| Formula | Symmetry | Case | Theory | Remark | Result | measured |
|---|---|---|---|---|---|---|
| HgPdF₅ | C2/c | - | hybrid DFT (HSE06) | - | calculated smallest direct gap 2.39 eV | - |
| Ba₃Ca₂(PO₄)₃F | P6₃/m | - | hybrid DFT (HSE06) | - | calculated smallest direct gap 6.94 eV; bandgap calculated with spin–orbit coupling (SOC) 6.94 eV | - |
| Be₇P₃ON₉ | Pmc2₁ | - | hybrid DFT (HSE06) | - | calculated smallest direct gap 6.69 eV | - |
| Ra2ZnP2 | Ibam | - | r2SCAN+rVV10 | - | calculated smallest direct gap 1.08 eV; bandgap calculated with spin–orbit coupling (SOC) 0.93 eV | - |
| As₂S₃ | Pnma | - | HSE06+D3 | - | calculated smallest direct gap 1.88 eV; bandgap calculated with spin–orbit coupling (SOC) 1.77 eV; mass per unit volume 4.02 g/cm3; energy relative to competing phases 36 meV per atom | As2S3 (amorphous): optical gap = 2.34 eV (optical absorption); As2S3 (monoclinic, P21/c): density = 3.43 g/cm³; As2S3 (phase not stated): smallest direct gap = 2.9 eV (single crystal, 10 K, strong direct-transition edge, optical absorption) |
| Ca₂CdUS₆ | R3 | - | hybrid DFT (HSE06) | - | calculated smallest direct gap 2.34 eV; bandgap calculated with spin–orbit coupling (SOC) 2.03 eV; calculated lowest direct bandgap including spin-orbit interaction 2.16 eV | - |
| Hf(Se₂O₅)(SeO₄) | Cc | - | hybrid DFT (HSE06) | - | calculated smallest direct gap 5.45 eV; bandgap calculated with spin–orbit coupling (SOC) 5.42 eV; calculated lowest direct bandgap including spin-orbit interaction 5.43 eV | - |
| Rb₂NaInCl₆ | P2₁/c | - | r2SCAN+rVV10 | - | calculated smallest direct gap 4.05 eV | - |
| Rb₂NbS₃ | P1̄ | - | hybrid DFT (HSE06) | - | calculated smallest direct gap 2.15 eV; bandgap calculated with spin–orbit coupling (SOC) 1.94 eV | - |
| BaIrV₂O₈ | P3̄ | - | hybrid DFT (HSE06) | - | calculated smallest direct gap 1.27 eV | - |
| LiCr2VO6 | R3 | - | hybrid DFT (HSE06) | - | calculated smallest direct gap 2.55 eV | - |
| Tl₂PbTcBr₈ | P2/m | - | r2SCAN+rVV10 | - | calculated smallest direct gap 1.27 eV; bandgap calculated with spin–orbit coupling (SOC) 1.16 eV | - |
| Mg₃Ga₂O₆ | Pmc2₁ | - | hybrid DFT (HSE06) | - | calculated smallest direct gap 4.82 eV | - |
| MgPbAt4 | C2/m | - | hybrid DFT (HSE06) | - | calculated smallest direct gap 2.82 eV; bandgap calculated with spin–orbit coupling (SOC) 1.51 eV; calculated lowest direct bandgap including spin-orbit interaction 1.71 eV | - |
| NbFeSb | F4̄3m | - | MS2 | - | calculated smallest direct gap 1.40 eV | - |
| Mn(PO₄)(OH) | P1̄ | - | hybrid DFT (HSE06) | - | calculated smallest direct gap 2.66 eV | - |
| Ca₆Ge₂NF | Fm3̄m | - | GW (G₀W₀@r2SCAN) | - | calculated smallest direct gap 1.00 eV; quasi-particle pole strength at the valence band top 0.72; renormalisation factor Z at the conduction-band minimum 0.72; bandgap calculated with spin–orbit coupling (SOC) 0.95 eV; calculated lowest direct bandgap including spin-orbit interaction 0.95 eV | - |
| alpha-LiFePO₄ | - | structure from r2SCAN with a Hubbard U correction | HISS | - | calculated smallest direct gap 5.73 eV | - |
| PrGdCu2O2S2 | P4mm | - | hybrid DFT (HSE06) | 4f levels left out | calculated smallest direct gap 2.79 eV | - |
| CsCa(N₃)₃·H₂O | P1̄ | - | hybrid DFT (HSE06) | - | calculated smallest direct gap 5.41 eV | - |
| Ba₂PbCeO₆ | R3̄ | - | hybrid DFT (HSE06) | - | calculated smallest direct gap 3.76 eV; bandgap calculated with spin–orbit coupling (SOC) 3.64 eV; mass per unit volume 7.35 g/cm3; energy relative to competing phases -10 meV per atom | - |
| Cu₃Sb₀.₇₅As₀.₂₅S₄ | I4̄2m | substitutionally disordered alloy | hybrid DFT (HSE06) | The semilocal gap was 0.08 eV narrower at other k-points than at the end members' valleys, so the gap is too wide by about that | calculated smallest direct gap 0.52 eV; calculated bowing constant of the band gap 0.15 eV | - |
| Ta3N5 | Cmcm | - | hybrid DFT (HSE06) | - | calculated smallest direct gap 2.48 eV | - |
| ordered SnSe₀.₂₅S₀.₇₅ | Pmn2₁ | - | r2SCAN+rVV10 | - | calculated smallest direct gap 0.50 eV; bandgap calculated with spin–orbit coupling (SOC) 0.49 eV | SnSe0.25S0.75 (alloy, orthorhombic, Pnma): smallest direct gap = 1.2 eV (film, UV-Vis transmission) |
| In₂Rh₂O₇ | Fd3̄m | - | hybrid DFT (HSE06) | - | calculated smallest direct gap 1.14 eV | - |
| half-Heusler HfIrSb | F4̄3m | - | hybrid DFT (HSE06) | - | calculated smallest direct gap 1.66 eV; bandgap calculated with spin–orbit coupling (SOC) 1.51 eV; calculated lowest direct bandgap including spin-orbit interaction 1.51 eV | - |
| Li₂WO₄ | Fd3̄m | - | hybrid DFT (HSE06) | - | calculated smallest direct gap 6.39 eV; bandgap calculated with spin–orbit coupling (SOC) 6.35 eV | Li2WO4 (R-3): optical gap = 3.5 eV (indirect-transition Tauc fit, Kubelka-Munk Tauc plot) |
| RbBaCuCl₄ | P2₁/m | - | hybrid DFT (HSE06) | - | calculated smallest direct gap 4.43 eV; bandgap calculated with spin–orbit coupling (SOC) 4.37 eV | - |
| Na4PbSi2Se6 | C2 | - | hybrid DFT (HSE06) | - | calculated smallest direct gap 2.81 eV; bandgap calculated with spin–orbit coupling (SOC) 2.28 eV | - |
| CsUPuO6 | Imma | - | hybrid DFT (HSE06) | - | calculated smallest direct gap 2.60 eV | - |
| ordered Hf₀.₅Zr₀.₅O₂ | P2₁/c | - | GW (G₀W₀@r2SCAN) | - | calculated smallest direct gap 5.90 eV; quasi-particle pole strength at the valence band top 0.77; renormalisation factor Z at the conduction-band minimum 0.82; bandgap calculated with spin–orbit coupling (SOC) 5.88 eV; calculated lowest direct bandgap including spin-orbit interaction 5.88 eV | - |
| SrIn₂O₄ | P2₁/c | - | hybrid DFT (HSE06) | - | calculated smallest direct gap 2.72 eV; bandgap calculated with spin–orbit coupling (SOC) 2.72 eV | SrIn2O4 (orthorhombic, Pnma): band gap = 3.67 eV (powder, diffuse reflectance); SrIn2O4 (tunnel structure, Pnma): band gap = 3.6 eV |